The electron affinity is 0.18 eV for Hf, 0.24 eV for Lu, 0.75 eV for H and 0.025 eV for Ca.